PBEsol gives Ga3NiCo2 (P4/mmm) ((001)-plane biaxial strain: -1.5%, cell clamped out of plane) an electronic density of states near the Fermi level (within about 0.2 eV) of 0.493 states/eV per atom, a strain-induced change in total energy of 7.286 meV per atom and an average in-plane normal stress (+ tensile, − compressive) of -6.663 GPa.
r²SCAN predicts that Zn13Ir (C2/m) has a Fermi-level density of states g(E_F) in the presence of SOC of 0.20 per eV per atom and an E_coh (SOC) of 1.94 eV/atom.
r²SCAN+U gives SnMnTeO6 (P-31c) a volume per atom of 12.2 Å³/atom.
B3LYP gives filled skutterudite Os4LaSb12 a total magnetic moment per atom of 0.04 μB per atom.
r²SCAN+SOC gives In3AsTe3 (Cm) (remark: The undoped crystal's own electrons and holes change the coefficient by 10 μV/K or more up to 10¹⁸ per cm³ at 300 K, up to 10¹⁹ at 600 K and up to 10²⁰ at 900 K, and the second set's often at heavier doping and lower temperature too. Those values, of which some even have their sign reversed, hang on the gap, and on giving electrons and holes the same relaxation time. r2SCAN usually makes a gap too narrow. HSE06 gives these bands a gap of 0.37 eV) a smallest eigenvalue of the σ/τ tensor at zero doping and 300 K of 0.11 ×10¹⁸ per Ω m s, a smallest eigenvalue of the σ/τ tensor at zero doping and 600 K of 0.66 ×10¹⁸ per Ω m s and a smallest eigenvalue of the σ/τ tensor at zero doping and 900 K of 1.4 ×10¹⁸ per Ω m s.
r²SCAN+U predicts that BiMnO5As (P-1) has an effective electron mass at 13° to the a direction of 0.70 m0, a conduction-band effective mass 20° off the ac-plane normal of 0.95 m0 and a conduction-band effective mass at 8° from the normal to the (001) plane of 4.1 m0.
r²SCAN predicts that NiLaGe3 (I4mm) (remark: doubtful) has an electronic density of states near the Fermi level (within about 0.4 eV) of 0.254 states/eV per atom.
r²SCAN predicts that Gd10Si8O3 (P6/mmm) has a volume per atom of 20.2 Å³/atom.
optB86b-vdW predicts that Sc2MgC (R-3m) has a volume per atom of 19.0 Å³/atom.
Measurements on InS (Pnnm) find a volume of 23.29 Å³/atom (diffraction). r²SCAN+rVV10 predicts that InS (indium monosulfide) (Fm-3m) has a volume per atom of 22.0 Å³/atom.
r²SCAN predicts that SrKF3 (Pnma) has a calculated band gap E_g of 7.14 eV.
r²SCAN+U+rVV10 gives Fe2Cs3Br9 (P63/mmc) an elastic modulus c11 of 29.6 GPa, an elastic modulus c12 of 11.0 GPa, an elastic modulus c13 of 7.3 GPa, an elastic modulus c33 of 32.5 GPa and an elastic modulus c44 of 7.1 GPa.
r²SCAN predicts that TiLaRbO4 (P4/nmm) has a shortest Ti–O distance of 1.74 angstrom, a shortest La–O distance of 2.34 angstrom and a shortest Rb–O distance of 2.78 angstrom.
r²SCAN+rVV10 predicts that Pm2TlLiS4 (Cmcm) has a formation enthalpy of -1.87 eV/atom.
r²SCAN+rVV10 gives C2H6BiN9OS (P-1) a hole DOS effective mass of 4.4 m0, a N_V (300 K) of 2.3e+20 per cm³ and an energy spacing of the two uppermost valence bands of 0.26 eV.
r²SCAN gives TlLa2InO6 (P21/c) a volume per atom of 14.6 Å³/atom.